Simulation summary

[r²SCAN] CsBe2InF8 (C2/m): electron effective mass m* = 0.94 m0
[MACE-MPA-0 (machine-learned potential)] AlAgCo (#107): G_Hill = 51.15 GPa, Young's modulus E in the Hill approximation = 134.2 GPa, elastic tensor component C11 = 180.7 GPa, elastic tensor component C12 = 72.73 GPa, elastic tensor component C13 = 103.7 GPa, elastic tensor component C33 = 147.3 GPa
[r²SCAN] ZnIrNi2 (#25): volume-specific absorption cross-section σ_abs/V of a small sphere in H₂O (400–700 nm) = 14 μm²/μm³, volume-specific absorption cross-section σ_abs/V of a small sphere in H₂O (700–1350 nm) = 3.5 μm²/μm³
[r²SCAN] Ti3N (P6322): electrical resistivity along the a axis at 300 K = 150 μΩ·cm, resistivity ρ_c at T = 300 K = 46 μΩ·cm
[r²SCAN] Mn4VNb (#216): formation enthalpy = 0.05 eV per atom
[r²SCAN+rVV10] NpBiBaO2 (#1): NN Np–O separation = 2.15 Å, NN Ba–O separation = 2.64 Å, minimum Bi–Bi interatomic distance = 3.02 Å
[r²SCAN+rVV10] ScHo2K3Te6 (#12): formation enthalpy = -1.59 eV per atom
[r²SCAN] B2 NiSi: average Ni vibrational frequency ω_av = 145 cm^-1, average Si vibrational frequency ω_av = 272 cm^-1
[r²SCAN+rVV10] AcLi2KI6 (#146): hull distance = 58 meV/atom, atomisation energy per atom = 3.24 eV per atom, ρ_calc = 4.47 g cm⁻³, E_form (SOC) = -1.549 eV per atom
[r²SCAN] Sn4ZnPt3Ba2 (#115): principal component of the electric field gradient at the barium site = 4.03 ×10²¹ V/m², η of the EFG at Ba = 0.77, unsigned quadrupole coupling constant (QCC) of Ba = 23.0 MHz, highest nuclear quadrupole resonance frequency of barium = 12.6 MHz, principal component of the electric field gradient at the zinc site = -2.15 ×10²¹ V/m², η of the EFG at Zn = 0.00
[r²SCAN with spin–orbit coupling] HgAg2SiTeS3 (#8) (remark: The undoped crystal's own electrons and holes change the coefficient by 10 μV/K or more up to 10¹⁸ per cm³ at 600 K and up to 10¹⁹ at 900 K, and the second set's often at heavier doping and lower temperature too. Those values, of which some even have their sign reversed, hang on the gap, and on giving electrons and holes the same relaxation time. r2SCAN usually makes a gap too narrow. HSE06 gives these bands a gap of 1.09 eV): intrinsic Seebeck coefficient at 300 K with DOS scattering = -928 μV K⁻¹, intrinsic Seebeck coefficient at 600 K with DOS scattering = -469 μV K⁻¹, intrinsic Seebeck coefficient at 900 K with DOS scattering = -312 μV K⁻¹
[r²SCAN] PrNiSb (F-43m): bulk modulus = 88 GPa
[r²SCAN] Rh6InGa5 (Cmmm): mean Bader charge on rhodium atoms = -0.67 e, mean Bader charge on indium atoms = 0.77 e, mean Bader charge on gallium atoms = 0.65 e
[r²SCAN] ThCdCs2O4 (#10): V/N = 19.6 Å³ per atom
[HSE06] GaZnCuTi (#47): electronic density of states near the Fermi level (within about 0.2 eV) = 0.531 states/eV per atom, ⟨v_F⟩ = 4.655 10⁵ m/s
[r²SCAN] CaCN2 (#14): calculated minimum direct band gap = 4.52 eV
[r²SCAN+rVV10] ScCsSe2 (#166): NN Sc–Se separation = 2.74 Å, NN Cs–Se separation = 3.52 Å
[HSE06] melt-quenched amorphous Si-Y-O-N (cation ratio Si:Y = 59:41, N/(N+O) = 0.29) (remark: a learned potential made the glass): calculated bandgap energy with band tails included = 4.339 eV
[r²SCAN with spin–orbit coupling] InSbSe3 (#36), electrons (remark: The undoped crystal's own electrons and holes change the coefficient by 10 μV/K or more up to 10¹⁸ per cm³ at 600 K and up to 10¹⁹ at 900 K, and the second set's often at heavier doping and lower temperature too. Those values hang on the gap, and on giving electrons and holes the same relaxation time. r2SCAN usually makes a gap too narrow. HSE06 gives these bands a gap of 0.58 eV): largest ratio of power factor to scattering time at 300 K = 7.5 ×10¹⁰ W/(m K² s), largest ratio of power factor to scattering time at 600 K = 25 ×10¹⁰ W/(m K² s), largest ratio of power factor to scattering time at 900 K = 45 ×10¹⁰ W/(m K² s)
[r²SCAN] Ga4Ir2Co (#166): mean Bader charge on cobalt atoms = 0.18 e, mean Bader charge on iridium atoms = -1.41 e, mean Bader charge on gallium atoms = 0.66 e
[HSE06] KTaB2O6 (Pmn21): calculated minimum direct band gap = 5.58 eV, calculated E_g (with SOC) = 5.24 eV, calculated minimum direct band gap with spin-orbit coupling = 5.52 eV
[r²SCAN+rVV10] HgPo (110) (Fm-3m) covered by TmMg (110) (Pm-3m): work of interfacial separation = 2.39 J m⁻², shortest interfacial contact distance = 2.92 Å
[r²SCAN with spin–orbit coupling] InScBa2S5 (#36), holes: Seebeck coefficient S at T = 600 K and doping concentration 1e+18 cm⁻³ = 695 μV K⁻¹, Seebeck coefficient S at T = 600 K and doping concentration 1e+19 cm⁻³ = 497 μV K⁻¹, Seebeck coefficient S at T = 600 K and doping concentration 1e+20 cm⁻³ = 304 μV K⁻¹, Seebeck coefficient S at T = 600 K and doping concentration 1e+21 cm⁻³ = 137 μV K⁻¹
[HSE06+D3] C3H12GaN (#160), 2 GPa: length of lattice vector a = 8.721 Å, lattice constant c = 6.289 Å, ρ_calc = 1.586 g cm⁻³, ⟨d_NN⟩ = 1.221 Å, min. H–1NN distance = 1.089 Å, d_max from H to its first coordination shell = 1.555 Å; vs lab value: C3H12GaN (R3m) at ambient pressure: a = 9.297, c = 6.665 Å (150 K, diffraction)